{"compound": "Cs2Li2TeSe", "space_group": "P4mm", "method": "r2SCAN+rVV10", "formation energy [eV atom⁻¹]": -1.32}
{"compound": "UPSe", "space_group": "P4/nmm", "method": "r2SCAN", "formation energy [eV atom⁻¹]": -1.31}
{"compound": "RbLuZnS3", "space_group": "Cmcm", "method": "r2SCAN+rVV10", "formation energy [eV atom⁻¹]": -1.74}
{"compound": "hexagonal Mg2Ni", "space_group": "P6222", "method": "r2SCAN", "formation energy [eV atom⁻¹]": -0.12, "lab value": "formation enthalpy = -39.57 kJ/mol, or -0.1367 eV/atom (calorimetry)"}
{"compound": "CsTl3In2Cl6", "space_group": "C2/m", "method": "r2SCAN+rVV10", "formation energy [eV atom⁻¹]": -1.31}
{"compound": "LiScC", "space_group": "F-43m", "method": "SCAN", "formation energy [eV atom⁻¹]": -0.40}
{"compound": "La3Cu", "space_group": "Cmcm", "method": "r2SCAN", "formation energy [eV atom⁻¹]": -0.07}
{"compound": "Mo2TiSiC4", "space_group": "P3m1", "method": "HSE06", "formation energy [eV atom⁻¹]": 0.20}